Computed values

Rb10Li4Fe5O20 [Cmc2_1, No. 36]
functional: r2SCAN+U
volume per atom: 16.8 Å3/atom

Zr2CO [R-3m, No. 166]
functional: r²SCAN
volume per atom: 12.7 Å3/atom

SrCaHg [Pnma, No. 62]
functional: HSE
volume per atom: 36.1 Å3/atom

Pd [Fm-3m]
functional: GGA-PBEsol
volume per atom: 14.5 Å3/atom
experiment: volume 14.75 Å³/atom (diffraction)

ordered Ba0.5Sr0.5ZrO3 [R3m, No. 160]
functional: GGA-PBEsol
volume per atom: 14.4 Å3/atom

AuCu3-type YIn3
functional: vdW-DF-C09
volume per atom: 24.0 Å3/atom
experiment: volume 24.33 Å³/atom (diffraction)

Gd2Ni [R-3m, No. 166]
functional: r²SCAN
volume per atom: 26.6 Å3/atom

ThAg2 [I4/mmm]
functional: GGA-PBEsol
volume per atom: 21.9 Å3/atom
experiment: ThAg2 (P6/mmm): volume 22.65 Å³/atom (diffraction)

scheelite-type CaZnF4
functional: r2SCAN+rVV10
volume per atom: 12.4 Å3/atom
experiment: volume 13.00 Å³/atom (diffraction)

TmNi4In [F-43m]
functional: r²SCAN
volume per atom: 13.9 Å3/atom
experiment: volume 14.25 Å³/atom (diffraction)

NH3OF4 [R3, No. 146]
functional: rev-vdW-DF2
volume per atom: 13.7 Å3/atom

Pt4Tl2Bi3I3 [Cm, No. 8]
functional: PET-MAD-S 1.6+D3(BJ) (machine-learned potential)
volume per atom: 28.4 Å3/atom